{"formula": "La2Hf2O7 (110) covered by Nb3Te (110)", "xc": "r2SCAN+rVV10", "shortest interfacial contact distance [Å]": 1.99, "dipole-induced potential shift at the interface [eV]": 1.40}
{"formula": "Ir5Ta9O30", "sg": "C2", "xc": "r2SCANh", "computed bandgap energy [eV]": 2.22}
{"formula": "niobium diphosphide (NbP2)", "sg": "C2/m, no. 12", "case": "(20-1) surface plane", "xc": "GGA-PBEsol", "work function Φ [eV]": 5.03}
{"formula": "Zr4CoAg", "sg": "P4/mmm, no. 123", "xc": "vdW-DF-C09", "net magnetic moment μ [Bohr magnetons per atom]": 0.00}
{"formula": "Rb2InRhO4", "sg": "P-3m1, no. 164", "xc": "r2SCAN meta-GGA", "me* (DOS) [mₑ]": 15, "NC (300 K) [per cm³]": 1.5e+21, "ΔE to next CB [eV]": 0.72, "hole mass [mₑ]": 7.3, "mdh* [mₑ]": 12, "effective density of states at the valence band edge at 300 K [per cm³]": 1.1e+21}
{"formula": "Ti2WMoSe8", "sg": "Cm, no. 8", "xc": "r2SCAN+rVV10", "average distance from the W site to its 6 nearest neighbors [Å]": 2.539}
{"formula": "La2Pd5Pt5", "sg": "Pmmm", "xc": "r2SCAN meta-GGA", "resistivity × MFP, worst axis [×10⁻¹⁶ Ω m²]": 18.3}
{"formula": "Zn3In2O6", "sg": "R3m", "xc": "r2SCAN meta-GGA", "highest LO frequency of the IR-active modes [cm-1]": 742}
{"formula": "silicon carbide (SiC)", "sg": "P3m1, no. 156", "case": "H interstitial defect, under the most favorable growth conditions for the defect", "xc": "r2SCAN with HSE06 band edges", "defect formation energy at the valence band maximum (q = +1) [eV]": 1.30, "defect formation energy at the valence band maximum (q = 0) [eV]": 3.71, "defect formation energy at the valence band maximum (q = -1) [eV]": 4.86}
{"formula": "TeBr", "sg": "P-1", "xc": "rev-vdW-DF2", "remark": "doubtful: it relaxed to a cell whose proportions differ from the given one's by over 8%", "effective mass of electrons [mₑ]": 0.28}
{"formula": "YAu6Ga", "sg": "C2/m, no. 12", "xc": "r2SCAN meta-GGA", "plasma energy ħω_p [eV]": 4.86, "Fermi-surface rms average of vF [×10⁵ m/s]": 7.65, "λ × ρ0 [×10⁻¹⁶ Ω m²]": 16.7, "minimum plasma frequency [eV]": 3.89, "largest principal plasma frequency [eV]": 5.38, "product of bulk resistivity and mean free path (ρ0λ) along the optimal axis [×10⁻¹⁶ Ω m²]": 14.3}
{"formula": "VRuRhZn", "sg": "F-43m, no. 216", "xc": "MACE-MPA-0 (machine-learned potential)", "minimum optical phonon frequency ω_min at the Γ point (imaginary modes negative) [cm-1]": 160.1}
{"formula": "chalcopyrite-type ZGP", "case": "+1.12% shear, axes [100] and [001]", "xc": "HISS+SOC", "computed bandgap energy [eV]": 2.14, "experiment": "unstrained ZnGeP2 (I-42d): band gap = 2.0 eV (single crystal, absorption edge and electroreflectance)"}
{"formula": "Mg4HgS5", "sg": "I-4", "xc": "r2SCAN meta-GGA", "average volume per atom [Å^3/atom]": 23.3}
{"formula": "film of Ga on a-Al2O3", "xc": "r2SCAN with HSE06 band edges", "remark": "a learned potential made the glass; doubtful", "hole barrier height [eV]": 4.38}
{"formula": "NiZnF4", "sg": "I-4", "xc": "GGA-PBEsol", "maximum local spin moment [Bohr magnetons]": 1.623}
{"formula": "Pt2RhAl", "sg": "Fmmm, no. 69", "xc": "r2SCAN meta-GGA", "remark": "metallic, and in good metals electrons carry most of the heat", "ratio of bulk to shear moduli (K/G)": 3.70, "speed of sound (longitudinal) [km/s]": 4.64, "transverse wave speed cT [km/s]": 2.07, "average sound velocity [km/s]": 2.33, "Debye temperature TD [K]": 286, "κL,min [W/(m·K)]": 0.83}
{"formula": "Ag4In2Ga", "sg": "P3m1, no. 156", "xc": "r2SCAN meta-GGA", "unscreened Drude ħω_p [eV]": 7.28, "smallest eigenvalue of the unscreened plasma frequency tensor [eV]": 7.03, "first (lowest) plasmon energy [eV]": 10.20, "plasmonic FOM (−Re ε/Im ε) at 633 nm": 1.3, "solar absorptance αs (opaque) [%]": 18, "fraction of daylight transmitted by a 10-nm-thick film [%]": 22}
{"formula": "Mn2CoIrPt4", "sg": "P4/mmm, no. 123", "case": "1/1 superlattice", "xc": "GGA-PBEsol", "net magnetic moment μ [Bohr magnetons per atom]": 1.04}
{"formula": "Zr2ZnAs", "sg": "P21/m, no. 11", "xc": "r2SCAN meta-GGA", "resistivity × MFP, worst axis [×10⁻¹⁶ Ω m²]": 39.2}
{"formula": "Ag3OsF8", "sg": "P2", "xc": "r2SCAN+rVV10", "mh at 11° to the (001) plane normal [mₑ]": 0.81, "effective hole mass along a direction 11° from the a axis [mₑ]": 0.94}
{"formula": "Co4Pd4PtRu4", "sg": "I4/m, no. 87", "xc": "PET-OMat-S (machine-learned potential)", "GH [GPa]": 92.87, "polycrystalline Young's modulus (Hill) [GPa]": 238.8, "second-order elastic constant C11 [GPa]": 275.2, "second-order elastic constant C12 [GPa]": 129.2, "second-order elastic constant C13 [GPa]": 149.1, "second-order elastic constant C33 [GPa]": 265.2}
{"formula": "SmMoO3", "sg": "R-3", "xc": "Boltzmann equation in r2SCAN+U", "relative contribution of phonon coherences to the lattice thermal conductivity at 300 K (BTE, r2SCAN+U) [%]": 4.00, "mean phonon Γ/ω (r2SCAN+U, 300 K) [%]": 2.0}
{"formula": "Ag2HgSiOTe3", "sg": "Cm, no. 8", "xc": "r2SCAN meta-GGA", "minimum optical phonon frequency ω_min at the Γ point (imaginary modes negative) [cm-1]": 15.61}